DFT results

- zirconium selenite [No. 14]: r²SCAN formation energy per atom -1.8 eV per atom [experimental value: Zr(SeO3)2 (phase not stated): formation enthalpy = -1609.5 kJ/mol (298.15 K, HF solution calorimetry)]
- Ti₂PbSr₃O₉ [No. 164]: r²SCAN formation energy per atom -2.9 eV per atom
- La₃P₂Te [No. 71]: r2SCAN+rVV10 formation energy per atom -1.9 eV per atom
- NiAs-type SnPt [No. 194]: BEEF-vdW formation energy per atom -0.5 eV per atom [experimental value: formation enthalpy = -117 kJ/mol (at 298 K, by direct calorimetry)]
- Ni₂SrPH [No. 63]: r²SCAN formation energy per atom -0.7 eV per atom
- Ru2Ag3As5 [Cmc21]: r2SCAN+rVV10 formation energy per atom -0.2 eV per atom
- Pa₂MnCuO₈ [No. 1]: r²SCAN formation energy per atom -2.8 eV per atom
- Ag₃Li [No. 194]: r²SCAN formation energy per atom -0.1 eV per atom
- AlB2-type niobium diboride: HSE (remark: doubtful: it includes the strain energy of another functional's geometry) formation energy per atom -0.8 eV per atom [experimental value: formation enthalpy = -0.8841 eV/atom (298 K, fluorine bomb calorimetry)]
- Cu₃SbS₄ [No. 215]: DFT-LDA formation energy per atom -0.3 eV per atom [experimental value: Cu3SbS4 (I-42m): formation enthalpy = -248 kJ/mol (powder, 298 K, EMF)]
- Sc₄BCl₅ [No. 12]: r²SCAN formation energy per atom -1.9 eV per atom
- Sn₂ZnSr₂OS₆ [No. 113]: rev-vdW-DF2 formation energy per atom -1.3 eV per atom
- InFe₇N₂ [No. 123]: SCAN (remark: doubtful) formation energy per atom -0.1 eV per atom
- YRa₂AsO₆ [No. 225]: DFT-LDA (remark: doubtful: it includes the strain energy of another functional's geometry) formation energy per atom -2.9 eV per atom
- InGeTe3 [R-3]: r2SCAN+rVV10 formation energy per atom -0.3 eV per atom
- Ag2ZnPbO4 [I-4]: GGA-PBEsol formation energy per atom -0.6 eV per atom